Computed values

r²SCAN predicts that hexagonal MnPtGa has a cell length a of 4.326 angstrom and a unit-cell edge length c of 5.577 angstrom. Experimentally, it has a = 4.331, c = 5.574 Å (300 K, neutron powder diffraction).
r²SCAN gives La2AgCuSi2 (P-6m2) a cell length a of 4.361 angstrom, a unit-cell edge length c of 8.250 angstrom, a density of 6.177 g cm⁻³ and a nearest-neighbor distance averaged over all atoms of 2.754 angstrom.
GGA-PBEsol gives C15 TaV2 (Fd-3m) a cell length a of 7.051 angstrom, a density of 10.72 g cm⁻³, a nearest-neighbor distance averaged over all atoms of 2.636 angstrom and a mean bond length at the Ta site for 16-fold coordination of 2.956 angstrom. Measurements on it find a = 7.16 Å (MgCu2 type, neutron diffraction).
r²SCAN gives AlB4N3P2 (R3m) a cell length a of 2.961 angstrom, a unit-cell edge length c of 36.08 angstrom, a density of 3.167 g cm⁻³ and a nearest-neighbor distance averaged over all atoms of 1.720 angstrom.
r2SCAN+rVV10 gives Ba3Dy2P4S16 (Pbcn) a cell length a of 19.095 angstrom, a b-axis lattice constant of 10.243 angstrom and a unit-cell edge length c of 12.597 angstrom. In the lab, Ba3Dy2P4S16 (Pbcn) shows a = 19.112, b = 10.265, c = 12.602 Å (293 K, diffraction, on the paper's own axes).
r²SCAN gives Hf5ZrC2N4 (P-3m1) a cell length a of 3.242 angstrom and a unit-cell edge length c of 15.83 angstrom.
r²SCAN gives ZrTi2AgN (P4/mmm) a cell length a of 4.153 angstrom, a unit-cell edge length c of 4.451 angstrom, a density of 6.680 g cm⁻³, a nearest-neighbor distance averaged over all atoms of 2.278 angstrom, a shortest Ag nearest-neighbour distance of 2.937 angstrom and a maximum first-shell bond length around silver of 3.044 angstrom.
GGA-PBEsol gives YNi4Ga2Al (R-3m) a cell length a of 4.017 angstrom, a unit-cell edge length c of 24.01 angstrom, a density of 7.277 g cm⁻³ and a nearest-neighbor distance averaged over all atoms of 2.428 angstrom.